Simulation summary

Calculations on a (101) slab of PdNi2Al3 (space group P4/mmm, tetragonal) (t_film = 8.3 Å) with HISS yield a theoretical band gap of 0.00 eV. With r²SCAN+rVV10, we obtain for C28H26Cu2N6S4 (space group P-1, triclinic) a distance to the next valence band of 0.05 eV. Calculations on Ca4BiSbO (space group I4mm, tetragonal) with r²SCAN and r²SCAN+rVV10 (remark: signs depend on the cell's orientation) yield a Pockels coefficient (r13) of 2.39 pm/V, a Pockels coefficient (r33) of 0.90 pm/V and a Pockels coefficient (r51) of 0.41 pm/V. With PBE0, we obtain for a silicon–zirconium defect pair (Si_Y–Zr_Y) in cubic yttrium(III) oxide a transition level above valence band (+3/+2) of 0.90 eV, a transition level above valence band (+2/0) of 4.73 eV, a transition level above valence band (0/-1) of 5.46 eV and a transition level above valence band (-1/-2) of 5.87 eV. Calculations on Ca2Cu2Sn3 (space group Cmcm, orthorhombic) with r²SCAN+rVV10 yield a bulk modulus of 62 GPa. Calculations on gadolinium scandate (space group Pnma, orthorhombic) with DFT (r2SCAN) yield a formation energy of -3.81 eV/atom. Calculations on ordered Rb1.5Li0.5CeS3 (space group C2/m, monoclinic) with hybrid DFT (HSE06) yield a theoretical least direct gap of 2.54 eV and a theoretical band gap with spin-orbit coupling of 2.38 eV. Calculations on a (01-18) slab of Th3ZrC4 (space group R-3m, rhombohedral) with DFT (r2SCAN) (remark: on (01−18), next to C and Th, at a higher saddle than the lowest, with the bond at 1.18 Å) yield a transition-state energy for splitting N2 in r2SCAN of 0.47 eV. With DFT (r2SCAN), we obtain for amorphous Si0.38C0.4H0.22 (1.914 g/cm3) (remark: a learned potential made the glass) a static dielectric constant of 7.346. Calculations on conduction electrons in Ca3Mg2Cu2As4 (space group P-3m1, trigonal) with HSE06 + spin-orbit coupling yield a highest power factor over relaxation time (300 K) of 14 ×10¹⁰ W/(m K² s), a highest power factor over relaxation time (600 K) of 36 ×10¹⁰ W/(m K² s) and a highest power factor over relaxation time (900 K) of 69 ×10¹⁰ W/(m K² s). With DFT (r2SCAN), we obtain for germanium oxide (space group I-4m2, tetragonal) a lowest optical phonon at the zone centre (negative if imaginary) of 14.62 cm⁻¹, a mean lattice thermal conductivity at 300 K of 6.473 W/(m K), a lattice thermal conductivity across the c axis at 300 K of 4.704 W/(m K), a lattice thermal conductivity along the c axis at 300 K of 10.01 W/(m K) and a mean lattice thermal conductivity at 300 K with a single isotope of each element of 6.540 W/(m K). Measurements on GeO2 (P42/mnm) find a thermal conductivity of 52.9 W/(m K) (film, 1100 nm, along c, 300 K, time-domain thermoreflectance). Calculations on Ba2CuAsP (space group Pmmn, orthorhombic) with r²SCAN+rVV10 yield a quadrupole coupling size (Cu) of 33.9 MHz, a highest NQR line (Cu) of 17.0 MHz, a field gradient Vzz (As) of 18.9 ×10²¹ V/m², a field gradient's asymmetry (As) of 0.50, a quadrupole coupling size (As) of 142 MHz and a highest NQR line (As) of 74.1 MHz. Calculations on TlSnPS4 (space group Pna21, orthorhombic) with r²SCAN+rVV10 yield an elastic constant (C44) of 13.6 GPa, an elastic constant (C55) of 8.7 GPa and an elastic constant (C66) of 21.6 GPa. Calculations on Mg3Rh2Ag (space group Cmmm, orthorhombic) with DFT (r2SCAN) yield an interband ε2 (3 eV) of 9.3 and an interband ε2 (5 eV) of 3.6. With hybrid DFT (HSE06), we obtain for BaAgAsSe3 (space group P21/m, monoclinic) (constrained to the BaAgSbSe3 lattice) a theoretical band gap of 0.21 eV. With DFT (r2SCAN), we obtain for LaPtO3 (space group C2/m, monoclinic) a bulk over shear modulus of 3.73, a longitudinal sound speed of 4.89 km/s, a transverse sound speed of 2.17 km/s, a mean sound speed of 2.45 km/s, a Debye temperature of 306 K and a minimum lattice thermal conductivity of 0.90 W/(m K). Calculations on VGeSi (space group P3212) with DFT (r2SCAN) yield a plasma frequency of 2.76 eV, a rms Fermi velocity of 3.04 ×10⁵ m/s, a resistivity times mean free path of 23.3 ×10⁻¹⁶ Ω m², a lowest plasma frequency of 2.46 eV, a highest plasma frequency of 3.27 eV and a resistivity times mean free path along best axis of 19.6 ×10⁻¹⁶ Ω m². With r²SCAN+rVV10, we obtain for C10H10OS (space group P-1, triclinic) an electron density of states mass of 4.8 m_e, an effective density of conduction states at 300 K of 2.7e+20 per cm³, a distance to the next conduction band of 0.06 eV, a hole mass of 15 m_e, a hole density of states mass of 13 m_e and an effective density of valence states at 300 K of 1.2e+21 per cm³. With r²SCAN+rVV10 with HSE06 band edges, we obtain for a missing arsenic atom in CuAu-ordered GaSb0.5As0.5 a zero phonon line (hole capture at charge 0) of 0.38 eV, a relaxation energy (hole capture at charge 0) of 0.38 eV, a mean phonon energy (hole capture at charge 0) of 9 meV, a lower bound on the Huang Rhys factor (hole capture at charge 0) of 42.3 and a classical barrier to nonradiative capture (hole capture at charge 0) of 0.00 eV. Calculations on YZrRh (space group Pmmn, orthorhombic) with DFT (r2SCAN) yield an interband ε2 (3 eV) of 16 and an interband ε2 (5 eV) of 9.0. With hybrid DFT (HSE06), we obtain for a vacancy–hydrogen defect pair (v_Ti–H_i) in anatase titania (remark: the host may rearrange around v_Ti(0)) a binding energy (positive if they attract) (Fermi level at mid-gap) of 1.03 eV. Calculations on Li2YRhO4 (space group P2/m) with hybrid DFT (HSE06) yield a theoretical smallest direct gap of 3.076 eV. Calculations on ordered Mg0.25Cd0.25Zn0.5S (space group I-42m, tetragonal) (temperature: 300, grain: 20) with Boltzmann equation in PET-MAD, on a structure that the potential relaxed and DFT didn't yield a share of the lattice thermal conductivity that is tunnelling between modes at 300 K by the Boltzmann equation in a learned potential of 0.96 %, a share of the heat-carrying phonons' scattering that is by four-phonon collisions at 300 K by the Boltzmann equation in a learned potential of 11.5 %, a free path beyond which half of the heat is carried at 300 K by the Boltzmann equation in a learned potential of 211.2 nm, a lattice thermal conductivity along a at 300 K by the Boltzmann equation in a learned potential of 11.79 W/(m K), a lattice thermal conductivity along b at 300 K by the Boltzmann equation in a learned potential of 11.79 W/(m K) and a lattice thermal conductivity along c at 300 K by the Boltzmann equation in a learned potential of 10.54 W/(m K). With DFT (r2SCAN), we obtain for AgAlSbS4 (space group Imma) an elastic constant (C44) of 12.3 GPa, an elastic constant (C55) of 37.6 GPa and an elastic constant (C66) of 15.0 GPa.